Calculated properties

formula  symmetry  functional  result  observed
As4 Ga4 Hg1 Se1  R3m, no. 160  HSE06  calculated minimum direct energy gap 0.99 eV; calculated E<sub>g</sub> (with SOC) 0.86 eV; calculated SOC-corrected minimum direct gap 0.86 eV  -
chalcopyrite AgAlS2  I-42d  revTPSS  calculated minimum direct energy gap 2.08 eV  band gap = 3.19 eV (the energy of the direct band-edge exciton, at 300 K, by thermoreflectance spectroscopy, on a single crystal)
CsBrO4  I41/amd  HSE06  calculated minimum direct energy gap 5.60 eV  -
tetragonal Lu<sub>2</sub>Ge<sub>2</sub>O<sub>7</sub>  -  HSE06  calculated minimum direct energy gap 5.65 eV; calculated E<sub>g</sub> (with SOC) 5.64 eV; calculated SOC-corrected minimum direct gap 5.64 eV  -
Cd1 S4 Sc2  Fd-3m, no. 227  HSE06  calculated minimum direct energy gap 1.97 eV; calculated E<sub>g</sub> (with SOC) 1.94 eV  band gap = 2.3 eV (spinel)
Lu1 Nb1 O3  Pbcm, no. 57  r2SCAN  calculated minimum direct energy gap 1.66 eV  -
Ir1 Li8 O6  R-3, no. 148  HSE06  calculated minimum direct energy gap 1.62 eV  -
As2 K2 Li1 Lu1  Ibam, no. 72  r2SCAN+rVV10  calculated minimum direct energy gap 1.68 eV  -